In₄PAsSb₂ (P3m1), Bi_As, substitution level 1/4 by mBEEF (remark: doubtful: it includes the strain energy of another functional's geometry) => substitution energy 0.66 eV
Sc3GaO (Cmcm), (110) surface, 12.7 Å film by r²SCAN+D3(BJ)-ATM => E_surf 1.65 J m⁻²
CoPt₂Pd (P4/mmm) by r²SCAN => total magnetic moment per atom 0.77 Bohr magnetons per atom
KLi₂F₃ (Immm), (010) biaxial strain, ε = +0.8% by r²SCAN => lowest zone-center optical phonon frequency (negative if imaginary) 130.5 cm⁻¹
C₈H₆BrNS₂ (P2₁) by r²SCAN+rVV10 => bulk modulus K 13 GPa
HoAuSn (F4̄3m), for T = 600 K by r²SCAN => median mean free path (MFP) of heat-conducting phonons 23 nm, median speed of heat-carrying phonons 1.9 km/s, median τ of heat-carrying phonons 12 ps
CsAsSe₂ (Pbca), P_Se, 8c site (0.02, 0.63, 0.72) by r²SCAN+rVV10 with HSE06 band edges (remark: further charges may be stable) => (0/-) level relative to the valence band maximum 0.94 eV, (0/-) level's depth below the conduction band minimum 1.06 eV
Co₂B (Fddd) by PBEsol => ρ (I ∥ a) at 300 K 26 μΩ·cm, resistivity ρ_b at T = 300 K 22 μΩ·cm, electrical resistivity along the c axis at 300 K 37 μΩ·cm [measured: Co2B (I4/mcm): resistivity = 33 μΩ cm (298 K)]
Fe₃Ag₅CoNi (Pm) by PET-OMat-S (machine-learned potential) => lowest zone-center optical phonon frequency (negative if imaginary) 92.71 cm⁻¹
Cs₂AuBr (R3̄m) by vdW-DF2 => G_Hill 5.08 GPa, E_VRH 13.22 GPa, C11 17.64 GPa, C12 5.93 GPa, C13 9.42 GPa
CaPtZn₂Ge (Imm2) by r²SCAN => NN Zn–Ge separation 2.47 Å, NN Pt–Ge separation 2.50 Å, closest Zn–Zn contact distance 2.51 Å, NN Ca–Ge separation 3.18 Å
YbOsO₃ (Cmcm) by r²SCAN => average Bader volume per Yb atom 12.0 Å³, average Bader volume per Os atom 12.4 Å³, average Bader volume per O atom 10.6 Å³
Ca₃Nb₄O₁₂F₂ (R3̄m) by G₀W₀@r²SCAN => theoretical difference between the direct and fundamental G0W0 band gaps without excitonic effects 0.33 eV
NiIr4ZnGa2 (P4/mmm) by r²SCAN => Ga 4s PDOS per atom integrated over occupied states 1.2, occupied Ga 4s band center relative to the Fermi level -8.09 eV, Ga 4p PDOS per atom integrated over occupied states 2.5, occupied Ga 4p band center relative to the Fermi level -4.86 eV
Cs₂AgBi (Cmcm) by r²SCAN+rVV10 shifted to the HSE06 gap => theoretical E_onset − E_g 0.39 eV, photon energy at which the direct absorption coefficient reaches 10 μm⁻¹ 2.07 eV, 589 nm absorption coefficient due to k-conserving transitions 15 per μm, ideal solar cell efficiency η (thickness L = 0.5 μm, direct absorption) 21.1 %
BaGeTeO₆ (P312), gap: G0W0 by the Bethe-Salpeter equation (on r²SCAN's bands) => Bethe-Salpeter binding energy E_b of the first singlet exciton 0.978 eV, energy of the first bright exciton relative to the lowest singlet exciton 415 meV, energy spacing from the lowest singlet exciton (S_1) to the first nondark one 0.000 meV, E(S_1) − E(T_1) 294.2 meV
SrHf15O31 (P1) by r²SCAN => energy separation ΔE to the next valence band 0.02 eV
CdZn₂S₂Se (Cm), neutral Vac_Cd (next to 3 S and 1 Se), supercell of 36 atoms by r²SCAN => mean radial shift ⟨Δr⟩ of the defect's first neighbours (negative if inward) -0.193 Å, maximum displacement of a host atom from its unrelaxed position 0.200 Å
BaCu₂Te₂Se₆ (P1̄) by r²SCAN+rVV10 => principal EFG component V_zz at the Ba site 7.01 ×10²¹ V/m², EFG asymmetry parameter η at the Ba site 0.82, magnitude of the Ba quadrupole coupling constant 40.0 MHz, highest nuclear quadrupole resonance frequency of barium 22.1 MHz, principal EFG component V_zz at the Cu site -4.47 ×10²¹ V/m², EFG asymmetry parameter η at the Cu site 0.30
SrMnGa2O6 (C2/c) by r²SCAN+U => V/N 12.9 Å³/atom
Y₂Ni₂Si₂C (C2/m) by r²SCAN => average Bader volume per Y atom 14.6 Å³, average Bader volume per Ni atom 13.9 Å³, average Bader volume per Si atom 19.0 Å³, average Bader volume per C atom 13.2 Å³
In6S7 (P21/m), on the r2SCAN structure by G₀W₀@r²SCAN => theoretical band gap E_g 1.11 eV [measured: band gap = 0.64 eV (single crystal, electrical conductivity and Hall coefficient against temperature)]
YScGa₂N₄ (P4/mmm), in the YScIn₂N₄ lattice by PBEsol => mean density of states in a window of roughly ±0.2 eV centred on E_F 0.131 states/eV per atom
Sr₇H₁₂At₂ (P6̄) by r²SCAN => energy separation ΔE to the next valence band 0.00 eV
Pt(110) on Ag₂MoO₄(110) by r²SCAN+rVV10 => shortest nearest-neighbor distance across the interface 2.06 Å, interface dipole 0.202 eV
Ba₂TeBr₂ (P3̄m1) by r²SCAN+rVV10 shifted to the HSE06 gap => long-wavelength refractive index 2.02, ε_∞ 4.09, n(589 nm) 2.11, birefringence Δn at long wavelengths 0.036, optical birefringence at 589 nm 0.047, Abbe's number 16
SrZnF4 (I41/a) by the study of doping limits (r²SCAN, against HSE06's band edges) => p-type doping limit above the VBM 0.38 eV
CaRuPtSi₂ (I4̄m2) by MS1 => V/N 16.8 Å³/atom
Ca3Pt4Si4 (Immm) by r²SCAN => Ca 3d partial density of states at the Fermi level per eV per Ca atom 0.32, Pt 5d partial density of states at the Fermi level per eV per Pt atom 0.27, Si 3p partial density of states at the Fermi level per eV per Si atom 0.56
CuFeBr₂I₂ (P1), (010) biaxial strain, ε = -1% by HSE06 => total magnetic moment per atom 0.00 Bohr magnetons per atom
BaPuF₅ (P4/mmm) by r²SCAN+U => theoretical band gap E_g 1.96 eV
Ba₂In₂Bi₂Sb (C2/m) by r²SCAN+rVV10 => unscreened Drude plasma energy 4.23 eV, lowest unscreened intraband plasma energy over electric-field directions 1.09 eV, lowest plasmon energy 10.29 eV, solar absorptivity of the opaque material 44 %, luminous transmittance T_lum for a 10 nm thin film 34 %, hyperbolic window width 0.85 eV